Computed values

| Compound | Symmetry | System | Theory | Result | lab value |
|---|---|---|---|---|---|
| Pb8 S3 Se3 Te2 | Pm | indium replacing lead (In_Pb) (site 1 of 8), 1 out of 16 | r2SCAN | length of lattice vector a 7.535 Å; unit cell dimension b 4.374 Å; c lattice constant 14.52 Å; average distance from the dopant site to its 6 nearest neighbors 2.996 Å; relative variation of the volume per atom -0.542 % | - |
| Al5 As3 Ga1 Sb3 | P3m1 | - | r2SCAN | length of lattice vector a 8.387 Å; c lattice constant 20.57 Å | - |
| B2 PdCu | Pm-3m | Hf substituting for Cu, 12.5% Hf | r2SCAN | length of lattice vector a 3.019 Å; average distance from the dopant site to its 8 nearest neighbors 2.657 Å; relative variation of the volume per atom 3.630 % | - |
| Ag2CdZn3Ga2S8 | P1 | Ge substituting for Ga (site 2 of 2), 1 in 4 | HSE06 | length of lattice vector a 6.504 Å; unit cell dimension b 6.733 Å; c lattice constant 7.946 Å; average distance from the dopant site to its 4 nearest neighbors 2.393 Å; relative variation of the volume per atom 1.002 % | - |
| Rb2YScSe4 (rubidium yttrium scandium selenide) | P2/m | lutetium replacing scandium (Lu_Sc), 1 out of 4 | r2SCAN | length of lattice vector a 7.172 Å; unit cell dimension b 4.139 Å; c lattice constant 8.279 Å; average distance from the dopant site to its 6 nearest neighbors 2.843 Å; relative variation of the volume per atom 0.797 % | - |
| CoP2 | P21/c | - | optB86b-vdW | length of lattice vector a 5.529 Å; unit cell dimension b 5.532 Å; c lattice constant 5.601 Å; crystallographic angle β 114.50 ° | a = 5.55, b = 5.54, c = 5.61 Å (powder, on the paper's own axes) |
| Ge6 S1 Se2 Te3 | C2/m | - | r2SCAN | length of lattice vector a 21.14 Å; unit cell dimension b 4.080 Å; c lattice constant 7.033 Å; mass density 5.849 g/cm3; mean distance to the closest neighbouring atom 2.821 Å; conventional unit cell angle β 109.3 ° | - |
| Al1 As4 B1 In2 | Amm2 | 3 GPa | r2SCAN | length of lattice vector a 3.931 Å; unit cell dimension b 7.879 Å; c lattice constant 11.43 Å; mass density 5.320 g/cm3; mean distance to the closest neighbouring atom 2.305 Å; minimum first-shell distance around B 2.125 Å | - |
| Ge2 Si1 | P2/m | - | HSE06 | length of lattice vector a 6.841 Å; unit cell dimension b 3.956 Å; c lattice constant 9.681 Å; mass density 4.395 g/cm3; mean distance to the closest neighbouring atom 2.392 Å; conventional unit cell angle β 90.04 ° | - |
| V-Mo compound V3Mo2 | Fmmm | - | r2SCAN | length of lattice vector a 4.319 Å; unit cell dimension b 4.306 Å; c lattice constant 15.14 Å; mass density 8.130 g/cm3; mean distance to the closest neighbouring atom 2.623 Å; average distance d_avg from Mo to the 8 nearest atoms 2.634 Å | - |
| Cu1 In1 S1 Se1 | P1 | - | PBEsol | length of lattice vector a 6.881 Å; unit cell dimension b 6.886 Å; c lattice constant 7.989 Å; mass density 5.373 g/cm3; mean distance to the closest neighbouring atom 2.354 Å; average distance d_avg from Se to the 4 nearest atoms 2.518 Å | - |
| C12H8AgN5O3 | C2 | at 1 GPa | r2SCAN+D3(BJ) | length of lattice vector a 26.82 Å; unit cell dimension b 6.285 Å; c lattice constant 3.474 Å; mass density 2.154 g/cm3; mean distance to the closest neighbouring atom 1.193 Å; minimum first-shell distance around H 1.079 Å | - |
| Ti-Rh-Pd-Ga compound Ti2RhPdGa2 | P-6m2 | - | r2SCAN | length of lattice vector a 4.408 Å; c lattice constant 5.264 Å | - |
| Sc-Rh-In-Sn compound Sc3RhIn3Sn2 | P31m | - | r2SCAN | length of lattice vector a 7.360 Å; c lattice constant 4.203 Å | - |
| Zr2InN (zirconium indium nitride) | R3m | - | r2SCAN | length of lattice vector a 3.283 Å; c lattice constant 22.49 Å; mass density 7.387 g/cm3; mean distance to the closest neighbouring atom 2.484 Å | Zr2InN (P63/mmc): density = 7.53 g/cm³ (theoretical density from lattice parameters) |
| Nb-Rh-Co-Cu compound NbRhCoCu | F-43m | - | r2SCAN | length of lattice vector a 5.968 Å; mass density 9.945 g/cm3; mean distance to the closest neighbouring atom 2.584 Å | - |
| Pb7Bi4Se13 | C2/m | - | OFR2 | length of lattice vector a 14.025 Å; unit cell dimension b 4.207 Å; c lattice constant 23.518 Å; crystallographic angle β 96.73 ° | a = 13.991, b = 4.262, c = 23.432 Å (300 K, on the paper's own axes) |
| Ca2CuF8 (calcium copper fluoride) | C2/m | - | r2SCAN | length of lattice vector a 9.480 Å; unit cell dimension b 7.189 Å; c lattice constant 4.439 Å; mass density 3.457 g/cm3; mean distance to the closest neighbouring atom 1.976 Å; conventional unit cell angle β 110.1 ° | - |
| Lu2ZnO4 (lutetium zinc oxide) | C2/m | - | HSE06 | length of lattice vector a 13.24 Å; unit cell dimension b 3.461 Å; c lattice constant 9.653 Å | - |